First-principles data

Al3 As1 In1 P3 (#25), +1.5% biaxial strain in the (001) plane; PBEsol+D3(BJ); calculated smallest direct gap: 1.425 eV
Cl6 Ga1 Mg1 Tl1 (#149); HSE06; calculated smallest direct gap: 4.613 eV; hole mass (harmonic mean over directions): 0.713 m_e; shear modulus (Hill average): 8.70 GPa; Young's modulus (Hill average): 22.84 GPa; elastic constant C11: 44.41 GPa; elastic constant C12: 19.34 GPa
Cd4 O8 Si1 Sn1 (#216); HSE06; calculated smallest direct gap: 2.217 eV
P2 Zn1 (#33); HSE06; calculated smallest direct gap: 2.580 eV; vs lab value: P2 Zn1 (P41212): smallest direct gap 2.46 eV (optical spectra)
Cs2 F5 K1 O1 Sn1 (#107), -2.4% uniaxial strain along [110]; HSE06; calculated smallest direct gap: 4.748 eV; energy relative to the unstrained cell: 2.424 meV/atom; uniaxial stress, positive in tension: -1.552 GPa
Ge2BiSb3Te8 (Pm); r2SCAN+rVV10; calculated smallest direct gap: 0.345 eV
ordered Mg0.375Cd0.625S (#160); HSE06; calculated smallest direct gap: 2.675 eV
Ag4 Br5 Na1 (#139); GFN1-xTB (tight binding); calculated smallest direct gap: 2.491 eV
CuSbTe2 (Pnma); AM05; calculated smallest direct gap: 0.538 eV
Cd1 Mo1 O6 Sr2 (#87); HSE06; calculated smallest direct gap: 3.818 eV
Ag1 Ca1 O4 P1 (#82); HSE06; calculated smallest direct gap: 4.659 eV; hole mass (harmonic mean over directions): 4.413 m_e
Ca1 Fe1 H6 Sr1 (#216); revPBE0; calculated smallest direct gap: 4.712 eV